| Element | First ionization energy (kJ/mol) |
|---|---|
| erbium | 589 |
| ytterbium | 603 |
| terbium | 566 |
| neodymium | 533 |
| vanadium | 651 |
| sulfur | 1000 |